With r2SCAN, we obtain for the (100) surface plane of platinum tin selenide (PtSnSe) (#29) (6.3 Å film) (remark: doubtful: it includes the strain energy of another functional's geometry) a surface formation energy of 0.9 J m-2.
Calculations on potassium thallium cadmium fluoride (K₂Tl₂CdF₆) (#12) with r2SCAN yield a nearest-neighbour bond length d(Cd–F) of 2.24 angstrom, a nearest-neighbour bond length d(K–F) of 2.61 angstrom and a nearest-neighbour bond length d(Tl–F) of 2.65 angstrom.
Experimentally, SnO2 (P42/mnm) has a Debye temperature of 555 K (single crystal, from elastic constants, from ultrasonic elastic constants). Calculations on rutile SnO₂ with HSE06+D3 yield a Debye temperature (ΘD) of 557 K.
Calculations on Hf₂TiNiIr₂Al₃ (#38) with r2SCAN yield a number of 5d electrons per iridium atom in filled states of 7.9, an occupied Ir 5d band center relative to the Fermi level of -3.38 eV, a number of 3p electrons per aluminum atom in filled states of 2.4 and an occupied Al 3p band center relative to the Fermi level of -3.26 eV.
With HSE06, we obtain for MnFeAu₄Pd₃ intermetallic (#2) (P-1 order with 67% unlike pairs) a density of states within about 0.4 eV of the Fermi energy of 0.294 states/eV per atom, a spin polarization near the Fermi level of -17.61 % and a maximum spin magnetic moment on a single atom of 4.516 μB.
With HSE06, we obtain for Bᵢ in Hf₀.₁₆₆₇Si₀.₁₆₆₇O₀.₆₆₆₇ glass (mean over sites) (remark: this method missed its lab check; a learned potential made the glass) a vertical (Franck–Condon) +2 → +3 transition level above the VBM of 1.25 eV and a vertical CTL (+2 → +3) depth from the CBM of 4.67 eV.
With r2SCAN, we obtain for ZnGa2Se4 (P-42m) an elastic stiffness constant C11 of 75.6 GPa, an elastic stiffness constant C12 of 44.4 GPa, an elastic stiffness constant C13 of 33.8 GPa, an elastic stiffness constant C33 of 71.5 GPa, an elastic stiffness constant C44 of 37.7 GPa and an elastic stiffness constant C66 of 48.0 GPa.
In experiments on GaAlO3 (alloy, R-3c), the band gap is 6.45 eV (film, XPS energy-loss onset). With HSE06, we obtain for GaAlO3 (P21/m) a calculated direct band gap of 5.13 eV.
With r²SCAN+rVV10, we obtain for CsTbCdTe3 (Cmcm) (at 300 K) a median group velocity of heat-carrying phonons along the direction of highest thermal conductivity of 1.1 km/s and a median heat-carrier lifetime in the most thermally conductive direction of 12 ps.
Calculations on FeCo₂Ni intermetallic (#119) with r2SCAN yield an average Bader charge of Fe of 0.35 e, an average Bader charge of Co of -0.03 e and an average Bader charge of Ni of -0.30 e.
Calculations on As_Te in InSiTe₃ (#162) (in the growth that favours it most) with r²SCAN+rVV10 with HSE06 band edges yield a formation energy (EF = Eg/2) of 0.79 eV.
Calculations on the (101) surface plane of tantalum silicide (TaSi) (#71) (top layer Ta, then 2 Si) with r2SCAN yield a workfunction of 3.3 eV.
With GFN1-xTB (tight binding), we obtain for zinc-blende SiGe (+3.6% uniaxial strain along [001]) an E_strained − E_unstrained of 7.335 meV atom⁻¹ and a uniaxial stress (+ tensile, − compressive) of 2.907 GPa.
With r2SCAN, we obtain for Sc₂NiSn₆ intermetallic (#65) an imaginary part of the interband dielectric function at 3 eV of 20 and an imaginary part of the interband dielectric function at 5 eV of 8.9.
Calculations on the (10-11) surface plane of HfFe₆Sn₆ intermetallic (#191) (8.1 Å film) with r2SCAN (remark: not the ground state) yield a surface formation energy of 1.0 J m-2.
Calculations on Sr₃Te₂S (#164) (at 600 K) with r²SCAN+rVV10 yield a phonon frequency below which 50% of the heat is carried of 52 1/cm and a phonon frequency below which 90% of the heat is carried of 104 1/cm.
Calculations on the 155Gd Mössbauer spectrum of GdCuOSe (#129) with r2SCAN yield a Gd Mössbauer isomer shift with respect to a source in SmPd₃ of 0.53 mm/s, an electric quadrupole interaction parameter eQV_zz for gadolinium of 5.98 mm/s, a Vzz(Gd) of 13.6 ×10²¹ V/m² and an asymmetry parameter of the electric field gradient at Gd of 0.00.
With r²SCAN+rVV10, we obtain for a tetragonal LaOF(101)/cubic GeTe(111) junction a work per unit area to separate the interface into two free surfaces of 0.55 J m-2, a d_min (film–substrate) of 1.96 angstrom and a dipole potential step across the interface of -2.12 eV.
Calculations on C12H12FeO6 (P21/c) with r²SCAN+rVV10 yield a bulk modulus B of 32 GPa.
Calculations on a rhombohedral Bi(01-12)/X₁-La₂SiO₅(100) junction with r²SCAN+rVV10 yield a d_min (film–substrate) of 2.27 angstrom and a dipole potential step across the interface of 0.997 eV.
With PET-OMat-S (machine-learned potential), we obtain for BaPdCuGa₂ intermetallic (#129) a second-order elastic constant C44 of 27.85 GPa, a ν_VRH of 0.358, a longitudinal sound velocity vl (polycrystalline) of 3.080 km/s, an isotropic aggregate VS of 1.448 km/s and a Debye temperature from elastic wave velocities of 174.2 K.
With r2SCAN, we obtain for a dilute Ru impurity in Ti₄GeSi₇ (#2) (remark: it replaces Si) a heat of solution ΔH_sol at the solubility limit of 1.55 eV and a relaxation volume ΔV_rel of 2.1 Å³ per solute atom.
Calculations on a random solid solution of Zn₀.₅Cu₀.₅WO₄ (#13) with r2SCAN (remark: The cell didn't keep the structure that is given, since it was strained by 5%, so its values are those of a distorted form) yield a ΔEf of -2.0 eV atom⁻¹.
Calculations on Co₄Sb₄TeSe₃ (#146) with PBEsol yield a ΔEf of -0.3 eV atom⁻¹.
With r2SCAN, we obtain for V₂Rh₃Pd intermetallic (#65) a mean V Bader volume of 9.6 Å³, a mean Rh Bader volume of 16.0 Å³ and a mean Pd Bader volume of 14.9 Å³.
With HSE06, we obtain for Ti5Al2 (C2/m) (at 6 GPa) a minimum optical phonon frequency ω_min at the Γ point (imaginary modes negative) of 175.5 1/cm.
Calculations on alpha-ThSi2-type YbSi₂ with r2SCAN yield a number of 5d electrons per ytterbium atom in filled states of 2.1, an occupied Yb 5d band center relative to the Fermi level of -4.13 eV, a number of 4f electrons per ytterbium atom in filled states of 13.7, an occupied Yb 4f band center relative to the Fermi level of -0.61 eV, a number of 3p electrons per silicon atom in filled states of 2.8 and an occupied Si 3p band center relative to the Fermi level of -4.36 eV.
With r²SCAN with HSE06 band edges, we obtain for Va_P in BaGe₂P₂ (#105) (in the growth that favours it most) a formation energy (EF = Eg/2) of 1.34 eV.
With r2SCAN, we obtain for barium cadmium antimonide (BaCdSb) (#12) a bandgap (r2SCAN, SOC not included) of 0.57 eV.
With PBEsol, we obtain for La₂Cu₂PbSn intermetallic (#187) a cell volume per atom of 24 Å³ per atom.
Calculations on barium copper germanide (BaCuGe) (#198) with r2SCAN yield a CIE L* of 75, a CIELAB red-green coordinate a* of -3, a b* value of 0.00 and a CIELAB chroma C* of 3.
Calculations on K₅(O₂)Br₃ (#123) with r²SCAN+rVV10 yield a cell volume per atom of 30 Å³ per atom.